Simulation summary

## FeGa (#62)
DFT (r2SCAN) results
shear modulus: 34 GPa
modulus of elasticity: 94 GPa

## Au3AlO4 (P-1)
DFT (r2SCAN) results
shear modulus: 45 GPa
modulus of elasticity: 121 GPa

## Ba4Zr3TiO12 (#123)
DFT (r2SCAN) results
shear modulus: 104 GPa
modulus of elasticity: 258 GPa

## Hf2Nb2In (#139)
DFT (r2SCAN) results
shear modulus: 51.4 GPa
modulus of elasticity: 136 GPa
lateral contraction ratio ν: 0.32
crystal density: 10.8 g/cm^3
bulk modulus under hydrostatic loading: 126 GPa
universal elastic anisotropy index: 0.33

## Cu3SiO5 (#12)
r²SCAN+U results
shear modulus: 43 GPa
modulus of elasticity: 116 GPa

## C9H6F3NOS (#4)
r²SCAN+rVV10 results
shear modulus: 5.2 GPa
modulus of elasticity: 13.5 GPa
lateral contraction ratio ν: 0.30
crystal density: 1.70 g/cm^3
bulk modulus under hydrostatic loading: 11.2 GPa
universal elastic anisotropy index: 2.4

## MgCrRh4In2 (#123)
DFT (r2SCAN) results
shear modulus: 76.4 GPa
modulus of elasticity: 199 GPa
lateral contraction ratio ν: 0.30
crystal density: 9.70 g/cm^3
bulk modulus under hydrostatic loading: 166 GPa
universal elastic anisotropy index: 0.70

## Ta4NbC5 (#164)
DFT (r2SCAN) results
shear modulus: 223 GPa
modulus of elasticity: 547 GPa

## GeSe (germanium selenide) (#166)
r²SCAN+rVV10 results
shear modulus: 21.8 GPa
modulus of elasticity: 53.5 GPa
lateral contraction ratio ν: 0.23
crystal density: 5.30 g/cm^3
bulk modulus under hydrostatic loading: 23.7 GPa
universal elastic anisotropy index: 4.4
observed: GeSe (Pnma): bulk modulus = 37.9 GPa; GeSe (orthorhombic, Pnma): density = 5.56 g/cm³

## LaVC2 (#62)
DFT (r2SCAN) results
shear modulus: 73 GPa
modulus of elasticity: 186 GPa

## Ba2YNbO6 (Fm-3m)
DFT (r2SCAN) results
shear modulus: 85 GPa
modulus of elasticity: 214 GPa
observed: Young's modulus = 217 GPa (nanoindentation)

## CaMnFeGe2 (#119)
DFT (r2SCAN) results
shear modulus: 46 GPa
modulus of elasticity: 116 GPa

## Pt4Cu3Ge (#139)
DFT (r2SCAN) results
shear modulus: 62.7 GPa
modulus of elasticity: 171 GPa
lateral contraction ratio ν: 0.37
crystal density: 15.8 g/cm^3
bulk modulus under hydrostatic loading: 213 GPa
universal elastic anisotropy index: 1.0

## La5IrSe4 (#139)
DFT (r2SCAN) results
shear modulus: 35 GPa
modulus of elasticity: 90 GPa

## LiInThBr6 (#163)
r²SCAN+rVV10 results
shear modulus: 5.7 GPa
modulus of elasticity: 15.3 GPa
lateral contraction ratio ν: 0.34
crystal density: 4.47 g/cm^3
bulk modulus under hydrostatic loading: 15.3 GPa
universal elastic anisotropy index: 2.4

## Ga2GeTe (#122)
r²SCAN+rVV10 results
shear modulus: 33.8 GPa
modulus of elasticity: 84.3 GPa
lateral contraction ratio ν: 0.25
crystal density: 5.39 g/cm^3
bulk modulus under hydrostatic loading: 55.5 GPa
universal elastic anisotropy index: 0.43